Calculated properties

hybrid DFT (HSE06) gives Ba17Cr12SnS36 [P1] (remark: the magnetic order is undecided) a max. atomic moment of 2.90 μ_B, a volume magnetization μ_0M of 0.04 T and a min(E_non-FM) − E_FM of -16 meV per magnetic atom.
In experiments on CeScSi (P-1), the ordered moment is 1.51 μB (for Ce, 1.5 K, neutron powder diffraction). DFT (r2SCAN) gives CeScSi [I4/mmm] a max. atomic moment of 1.21 μ_B, a volume magnetization μ_0M of 0.32 T, an abs(P(E_F)) of 83 % and a min(E_non-FM) − E_FM of 45 meV per magnetic atom.
DFT (r2SCAN) predicts that CrRh3 [P-6m2] has a max. atomic moment of 2.46 μ_B, a volume magnetization μ_0M of 0.00 T, an abs(P(E_F)) of 0.00 % and a min(E_non-FM) − E_FM of -316 meV per magnetic atom.
r2SCAN+U gives Ba3Ni2O5 [P4/mmm] a max. atomic moment of 1.62 μ_B, a volume magnetization μ_0M of 0.00 T and a min(E_non-FM) − E_FM of -111 meV per magnetic atom.
r2SCANh gives Sr8CrHf7N16 [C2/m] (remark: the magnetic order is undecided) a max. atomic moment of 2.29 μ_B, a volume magnetization μ_0M of 0.06 T and a min(E_non-FM) − E_FM of -4 meV per magnetic atom.
r2SCAN+U gives CeNiTeO6 [P42nm] a max. atomic moment of 1.73 μ_B, a volume magnetization μ_0M of 0.00 T and a min(E_non-FM) − E_FM of -3 meV per magnetic atom.
r2SCAN+U gives CdFe2Mo2O10 [P21/c] a max. atomic moment of 3.89 μ_B, a volume magnetization μ_0M of 0.00 T and a min(E_non-FM) − E_FM of -166 meV per magnetic atom.
DFT (r2SCAN) predicts that BaVC [Pmm2] has a max. atomic moment of 0.27 μ_B, a volume magnetization μ_0M of 0.01 T, an abs(P(E_F)) of 7 % and a min(E_non-FM) − E_FM of 836 meV per magnetic atom.
DFT (r2SCAN) gives Ta4BSe8 [R3m] (remark: the magnetic order is undecided) a max. atomic moment of 0.22 μ_B and a volume magnetization μ_0M of 0.04 T.
r2SCAN+rVV10 gives Ce4AsS3 [I4/mmm] (remark: the magnetic order is undecided) a max. atomic moment of 1.02 μ_B, a volume magnetization μ_0M of 0.01 T and an abs(P(E_F)) of 1 %.
r2SCAN+rVV10 gives VCu2Bi [P21/c] a max. atomic moment of 1.05 μ_B, a volume magnetization μ_0M of 0.00 T, an abs(P(E_F)) of 0.00 % and a min(E_non-FM) − E_FM of -31 meV per magnetic atom.
r2SCAN+rVV10 gives MnCuZnP2 [Pmc21] a max. atomic moment of 3.89 μ_B, a volume magnetization μ_0M of 0.00 T, an abs(P(E_F)) of 0.00 % and a min(E_non-FM) − E_FM of -13 meV per magnetic atom.
r2SCAN+U gives V2Mo3O12 [C2/c] a max. atomic moment of 0.96 μ_B, a volume magnetization μ_0M of 0.00 T and a min(E_non-FM) − E_FM of -14 meV per magnetic atom.
r2SCAN+rVV10 gives Y3BeGe2 [Pnma] (remark: the magnetic order is undecided) a max. atomic moment of 0.12 μ_B, a volume magnetization μ_0M of 0.09 T and an abs(P(E_F)) of 78 %.
In the lab, MnAl2O4 (spinel, Fd-3m) shows an ordered moment of 3.3 μB (for Mn, neutron diffraction). r2SCAN+U gives manganese aluminate [Pnma] a max. atomic moment of 4.20 μ_B, a volume magnetization μ_0M of 0.00 T and a min(E_non-FM) − E_FM of -14.7 meV per magnetic atom.
r2SCAN+U gives MgCoCrO4 [Imma] a max. atomic moment of 2.42 μ_B, a volume magnetization μ_0M of 0.00 T and a min(E_non-FM) − E_FM of -14 meV per magnetic atom.